r2SCAN+U gives CoMn2TcO6 (space group P21/c) a maximum on-site magnetic moment of 3.53 Bohr magnetons, a magnetization of 0.88 T, an abs((N_↑ − N_↓)/(N_↑ + N_↓)) at EF of 100 % and an energy of the lowest non-ferromagnetic order relative to the ferromagnetic state of -37 meV per magnetic atom.
In experiments on TiO2 (I41/amd), a = 3.784, c = 9.515 Å (298 K, diffraction) and the density is 3.9 g/cm³ (anatase, specific gravity). PBEsol predicts that anatase TiO2 (space group I41/amd) has a cell parameter a of 3.773 Å, a lattice parameter c of 9.565 Å, a crystal density of 3.896 g cm⁻³, a ⟨dNN⟩ of 1.930 Å, a shortest center-to-vertex distance in the O coordination polyhedron of 1.930 Å and a distance from oxygen to the furthest atom in its first coordination sphere of 1.985 Å.
MACE-MPA-0 (machine-learned potential) predicts that GeZr2O6 (space group C2) has an average volume per atom of 21.5 Å^3/atom.
r2SCAN+U fit to orders, mean field predicts that CsFeO2 (space group P41212, #92) (transition: Néel) has a MFA antiferromagnetic transition temperature T_N by energy-mapping analysis of 1392 K.
r2SCAN+rVV10 gives ThTe2I2 (space group C2/m, #12) a conduction-band density of states effective mass of 1.46 m_e, a smallest principal value of the conduction-band effective mass tensor of 0.16 m_e, an electron effective mass in the heaviest direction of 3.58 m_e, a vertical energy gap from the conduction band edge to the next band up of 0.80 eV, a m*_DOS,h of 4.23 m_e and a mh* along the lightest direction of 0.70 m_e.
r2SCAN+rVV10 predicts that KSb2O3I (space group R3m, #160) has a calculated band-gap energy of 2.80 eV.
r2SCAN+rVV10 predicts that LiAgF6 (space group R-3, #148) has a crystal density of 4.17 g cm⁻³, an energy above the convex hull of competing phases of -17 meV atom⁻¹ and a cohesive energy Ec of 2.74 eV/atom.
r²SCAN predicts that TiCuAs (space group P-62m) has a crystal density of 7.12 g cm⁻³, an energy above the convex hull of competing phases of 193 meV atom⁻¹, a cohesive energy Ec of 4.33 eV/atom and a total DOS at the Fermi energy of 0.45 per eV per atom.
LDA gives LiBeAs (space group P4/nmm, #129) (on the lattice of LiBeP) a calculated band-gap energy of 0.97 eV.
Measurements on TiMn2 (P63/mmc) find a formation enthalpy of -87 kJ/mol (at 298 K, by drop calorimetry). r²SCAN gives TiMn2 (space group R-3m, #166) an E_f of -0.10 eV/atom.
PBEsol gives ReAl2 (space group P63/mmc, #194) a lowest zone-centre optic mode frequency (negative when imaginary) of 102.8 cm-1.
r²SCAN gives NpFeSi2 (space group Cmcm) a maximum on-site magnetic moment of 3.56 Bohr magnetons, a magnetization of 0.00 T and an abs((N_↑ − N_↓)/(N_↑ + N_↓)) at EF of 0.0 %.
r²SCAN gives BaO (space group P63/mmc, #194) an effective hole mass mh* along the direction of largest mass of 1.69 m_e, a vertical energy spacing from the valence band edge to the next band below of 0.53 eV, a minimum energy separation to the next conduction band for states near the CBM of 2.47 eV and a minimum splitting between the top two valence bands near the VBM of 0.16 eV.
r²SCAN predicts that LaPd5Au2 (space group P4/mmm, #123) has a crystal density of 12.69 g cm⁻³, a cohesive energy Ec of 4.35 eV/atom and a total DOS at the Fermi energy of 0.43 per eV per atom.
r2SCAN+U gives Sr2CoMoO6 (space group P21/c, #14) a maximum on-site magnetic moment of 2.61 Bohr magnetons, a magnetization of 0.00 T and an energy of the lowest non-ferromagnetic order relative to the ferromagnetic state of -12 meV per magnetic atom.
r2SCANh gives Be4In5Ir3S16 (space group P21/c, #14) a net magnetic moment μ of 0.00 μ_B/atom.